Computed values

formula, symmetry, system, functional, remark, result, experimental value
orthorhombic CuGeO3, Pmma, "Mg substituting for Ge, 1 in 6", revPBE0, not the ground state, calculated occupied-unoccupied gap 1.847 eV; total spin magnetic moment of the cell 4 μB; largest single-site spin moment (m_max) 0.778 μB, -
Sr₂Cu₂Au, "C2/m, monoclinic", -, r2SCAN, -, real part of the dielectric function at 633 nm -5.4; dielectric loss factor ε″ at 633 nm wavelength 11, -
Pt₂AuIn, "Pmmm, orthorhombic", -, r2SCAN, -, interband ε2 averaged over 800–2500 nm 26, -
S, "P2₁2₁2₁, orthorhombic", -, r2SCAN+rVV10, -, B/G 1.41; longitudinal sound velocity 2.96 km s⁻¹; vt 1.78 km s⁻¹; average speed of sound 1.97 km s⁻¹; Debye temperature 202 K; minimum phonon thermal conductivity 0.43 W m⁻¹ K⁻¹, "S (Fddd): Debye temperature = 180 K (calorimetric, from specific heat between half and 1.5 times theta)"
Ti₆HfNb₂In₃, "Cmmm, orthorhombic", "biaxial ε∥ = -1.2%, (001) plane", r2SCAN, -, volume 18.5 Å^3/atom, -
Ru4Al3In9, P1, +2.4% biaxial strain in the (001) plane, BEEF-vdW, doubtful: the gap is so narrow that the bands may be crossed or inverted, calculated min. direct gap 0.527 eV, -
Fe₃NiRh₄, "Pmmm, orthorhombic", -, r2SCAN + spin-orbit coupling, -, m_orb(Ni) for M ∥ c 0.078 μB; orbital magnetic moment of nickel with spins along the b axis 0.095 μB, -
MnSnO₄, "Cmmm, orthorhombic", 600 K, r2SCAN+U, -, grain-interior phonon thermal conductivity parallel to a at 100 nm grain size 11 W m⁻¹ K⁻¹; b-axis lattice thermal conductivity of a single 100 nm grain 7.8 W m⁻¹ K⁻¹; phonon thermal conductivity in the c direction inside one 100 nm grain 17 W m⁻¹ K⁻¹, -
CsAu₃S₂, "P3̄m1, trigonal", -, r2SCAN+rVV10 shifted to the HSE06 gap, -, refractive index at 589 nm (E ⊥ c) 2.74; nc(589 nm) 2.41, -
Li₂CdSiO₄, "Pmn2₁, orthorhombic", -, r2SCAN, -, "RMS atomic displacement (Li, a axis, 298 K) 0.105 Å; r.m.s. amplitude of vibration of lithium parallel to the b axis at 298 K 0.102 Å; 298 K rms displacement ⟨u_c²⟩^(1/2) of lithium atoms 0.106 Å; RMS atomic displacement (Cd, a axis, 298 K) 0.081 Å; r.m.s. amplitude of vibration of cadmium parallel to the b axis at 298 K 0.105 Å; 298 K rms displacement ⟨u_c²⟩^(1/2) of cadmium atoms 0.098 Å", -
La₂Sc₂O₅, "Imma, orthorhombic", "(110) face, top layer LaO, then O and, on the other side, top layer ScO, then LaO", r2SCAN, -, average surface formation energy 1.29 J m⁻²; mean tensile surface stress averaged over in-plane directions 0.5 N/m, -
R-Nb₂O₅, "C2/m, monoclinic", point defect Oᵢ, r2SCAN with HSE06 band edges, further charges may be stable, number of unpaired electrons in the +3 charge state 1; number of unpaired electrons in the 0 charge state 0.00; number of unpaired electrons in the -2 charge state 0.00, -
Ca₂ScO₃, "Immm, orthorhombic", -, r2SCAN, -, electron-phonon coupling constant λ 0.353; conduction-electron mean free path at 300 K 6.915 nm, -
ordered Cd₀.₅Zn₀.₅PbAs₂, "I4̄, tetragonal", -, PET-OMAD-S (machine-learned potential), -, volume 27.8 Å^3/atom, -
SbP₂O₇, "Pna2₁, orthorhombic", -, r2SCAN, -, energy separation ΔE to the next valence band 0.00 eV, -
VSe₂, "R3m, rhombohedral", -, rVV10, -, net magnetization 0.31 μB/atom, -
benitoite-type BaTiSi₃O₉, -, -, r2SCANh, -, calculated electronic band gap 4.70 eV, -
AuF, "P2₁/m, monoclinic", 600 K, r2SCAN+rVV10, -, cubic anharmonicity of the forces at classical thermal amplitudes as a percentage of the harmonic term 26; percentage share of four-phonon interactions in the scattering of heat-conducting phonons 27; Wigner coherence term as a percentage of total κL 4, -
ZnMnTe2, P-4m2, at 300 K, r2SCAN+rVV10, -, "κL along a 10 W m⁻¹ K⁻¹; κL,b 10 W m⁻¹ K⁻¹; lattice thermal conductivity κl in the c direction 9.4 W m⁻¹ K⁻¹", -
Fr₂NaPuAt₆, "Fm3̄m, cubic", -, r2SCAN+rVV10, -, EFG tensor eigenvalue Vzz for Fr -0.52 ×10²¹ V/m²; Fr quadrupolar asymmetry parameter ηQ 0.00; EFG tensor eigenvalue Vzz for Na 0.00 ×10²¹ V/m²; EFG tensor eigenvalue Vzz for At 25.1 ×10²¹ V/m²; At quadrupolar asymmetry parameter ηQ 0.19, -
Nb4CuSi, P4/mcc, dilute Ga solute, r2SCAN, it replaces Cu, dissolution energy at saturation -0.10 eV; volume change ΔV 3.0 Å³ per solute atom, -
Mo6PtGe, Pm-3, -, r2SCAN, -, Ge 4p PDOS per atom integrated over occupied states 2.9; band center ε_4p − EF of occupied Ge states -4.32 eV, -
Ba₂ZnHfS₅, "Cmc2₁, orthorhombic", 600 K, r2SCAN+rVV10, -, "κL along a 1.6 W m⁻¹ K⁻¹; κL,b 0.57 W m⁻¹ K⁻¹; lattice thermal conductivity κl in the c direction 0.73 W m⁻¹ K⁻¹", -
rock-salt TiC, Fm-3m, -, "PET-OMat (a learned potential that was trained on PBE), at its own relaxed structure and not DFT's", -, volume 10.2 Å^3/atom, volume = 10.13 Å³/atom (diffraction)